First-principles data

Formula  Space group  System  Theory  Remark  Result  observed
Zr₅Pt₃ (101̄2)  #193  -  r2SCAN  -  work function φ 3.89 eV  -
C₁₆H₁₇ClN₄OS  #2  -  r²SCAN+rVV10  -  formation energy relative to the convex hull 212 meV per atom; cohesive energy of the solid 4.85 eV atom⁻¹; density 1.46 g/cc  -
Tl₂Sn₂S₅  #15  -  r²SCAN+rVV10  -  incompressibility 35 GPa  -
Ba₄AlSbO₈  #65  600 K  r2SCAN  -  upper cut-off frequency enclosing 50% of the integrated spectral thermal conductivity κ(ω) for 100 nm grains 61 cm^-1; upper cut-off frequency enclosing 90% of the integrated spectral thermal conductivity κ(ω) for 100 nm grains 360 cm^-1  -
TiMo  #38  -  r2SCAN  -  L* (CIELAB colour) 80; CIELAB a* (+ red, − green) 1; b* (CIELAB color) 2; chroma C* 3  -
Si₇C  #215  holes  HSE06 + spin-orbit coupling  -  peak relaxation-time-normalized power factor at room temperature 13 ×10¹⁰ W/(m K² s); peak relaxation-time-normalized power factor at 600 K 42 ×10¹⁰ W/(m K² s); peak relaxation-time-normalized power factor at 900 K 87 ×10¹⁰ W/(m K² s)  -
InGeTe₃  #162  temperature: 900, carriers: electrons, doping: 19  r2SCAN  -  Fröhlich scattering fraction for electrons in the impurity-free crystal at 900 K 90 %; Fröhlich scattering rate for electrons in the pristine material at 900 K 130.9 per ps; CBM deformation potential E_def 2.4 eV; optical dielectric constant (AMSET input) 11.8  -
ordered AlAs₀.₈₇₅Sb₀.₁₂₅  #146  -  MACE-MPA-0+D3(BJ) (machine-learned potential)  -  E_form -0.26 eV atom⁻¹  -
Na2Sn(OH)6  R-3  electrons  r²SCAN + spin-orbit coupling  -  peak relaxation-time-normalized power factor at room temperature 2.8 ×10¹⁰ W/(m K² s); peak relaxation-time-normalized power factor at 600 K 7.8 ×10¹⁰ W/(m K² s); peak relaxation-time-normalized power factor at 900 K 14 ×10¹⁰ W/(m K² s)  -
Fe₄NiPt  #47  -  r2SCAN  -  mean atoms-in-molecules (AIM) basin volume for Fe 11.1 Å3; mean atoms-in-molecules (AIM) basin volume for Ni 12.5 Å3; mean atoms-in-molecules (AIM) basin volume for Pt 18.0 Å3  -
Ta2V2WMo  P4mm  on the lattice of Ta2V2WCr  PET-OMat-S (machine-learned potential)  -  frequency of the lowest Γ-point optical mode (negative values denote imaginary frequencies) 55.22 cm^-1  -
YSc₄O  #63  -  r2SCAN  -  phonon energy at which the cumulative resistivity at 77 K reaches 50% of its total 12 meV  -
SrNi₄B (112̄2)  #191  spin-unpolarized  r2SCAN  -  work function φ 3.17 eV  -
orthorhombic PbO  -  Co incorporated on the Pb sublattice  HSE06  -  (2+/+) level relative to the valence band maximum 0.18 eV; (2+/+) level's depth below the conduction band minimum 2.78 eV; (+/0) level relative to the valence band maximum 1.23 eV; donor ionization energy (+/0) 1.73 eV  -
Ba2InTaO6  Fm-3m  interstitial H, in the growth that favours it most  r²SCAN with HSE06 band edges  further charges may be stable  E_f(q = +1, E_F = E_VBM) -1.39 eV; E_f(q = -1, E_F = E_VBM) 6.76 eV  -
TaRh  #129  -  RPA@PBEsol  doubtful: it includes the strain energy of another functional's geometry  E_form -0.41 eV atom⁻¹  -
La2O2S  P63/mmc  -  r2SCAN  -  electron effective mass m* 1.00 m₀  -
VMnCoIr  #47  -  r2SCAN  -  Drude plasma frequency 4.06 eV; Fermi velocity v_F (rms) 4.16 ×10⁵ m/s; ρλ 12.9 ×10⁻¹⁶ Ω m²; lowest free-carrier plasma energy 3.34 eV; largest principal value of ω_p 4.38 eV; resistivity scaling figure of merit ρλ for the best axis 11.2 ×10⁻¹⁶ Ω m²  -
GdWO₄Br  #2  -  r2SCAN  -  E_form -2.71 eV atom⁻¹  -
Pt3AlNi4  Pmm2  -  MACE-MPA-0 (machine-learned potential)  -  E_form -0.27 eV atom⁻¹  -
Y2Ir3Al  R-3m  -  r2SCAN  -  N(E_F) 0.47 per eV per atom  -
BaPrMn₂O₅  #123  -  r2SCAN  -  total magnetic moment without the 4f contribution 0.00 μB per formula unit  -
CsPuSiS4  P-1  -  r²SCAN+rVV10 shifted to the HSE06 gap  -  long-wavelength index of refraction 2.07; high-frequency dielectric constant 4.29; n at 589 nm 2.14; long-wavelength birefringence 0.089; birefringence Δn at 589 nm 0.115; V_d 18  -
Cu₂ZnSiSe₄  #31  H interstitial, growth conditions giving the lowest defect formation energy  r²SCAN with HSE06 band edges  -  formation energy with the Fermi level at midgap 1.76 eV  -
Hf7Co3  P63mc  -  r2SCAN  -  V_zz at the Co nucleus 9.09 ×10²¹ V/m²; EFG asymmetry parameter η at the Co site 0.22; magnitude of e²qQ/h at the Co site 92.3 MHz; max. NQR freq. (Co) 19.7 MHz  -
amorphous silicon-nitrogen-hydrogen (50 at.% Si, 39 at.% N and 11 at.% H, 2.552 g/cm3)  -  -  r²SCAN+rVV10  a learned potential made the glass  harmonic c_V at 100 K 0.204 kJ/(kg K); harmonic c_V at 150 K 0.367 kJ/(kg K); harmonic c_V at 200 K 0.513 kJ/(kg K); harmonic c_V at 250 K 0.638 kJ/(kg K); harmonic c_V at room temperature 0.740 kJ/(kg K); harmonic c_V at 400 K 0.889 kJ/(kg K)  -
Sr₆CuRu₂O₁₂  #12  -  r2SCAN  -  dE_g/dP -37.2 meV/GPa; computed ∂E_g/∂(ln V) 4.61 eV; logarithmic volume derivative of the magnetic moment 0.22; inverse volume compressibility 124 GPa  -
Sc₆FeGa₂ (112̄0)  #189  2 Sc termination above FeGa₂ and, on the other side, Sc termination above 2 Sc  r2SCAN  -  avg. surface energy γ_s 1.27 J m⁻²; average tensile surface stress (τ_11 + τ_22)/2 1.5 N/m  -
NiRuGaAl  #216  -  r2SCAN  -  Ni 3d partial density of states at the Fermi level per eV per Ni atom 0.55; Ru 4d partial density of states at the Fermi level per eV per Ru atom 0.70; Ga 4s partial density of states at the Fermi level per eV per Ga atom 0.013; Ga 4p partial density of states at the Fermi level per eV per Ga atom 0.16; Al 3p partial density of states at the Fermi level per eV per Al atom 0.14  -
NbN  #8  -  MGGAC  -  computed band-gap energy 0.00 eV  NbN (Fm-3m): band gap 0 eV (a metal, no gap)
C₁₀H₈N₆Se₂Zn  #64  -  r²SCAN+rVV10  -  computed smallest valence-to-conduction band separation at the same k-point 2.31 eV  -
Nb₂IrPd (110)  #123  7.9 Å thin film  PBEsol  -  work function φ 4.28 eV  -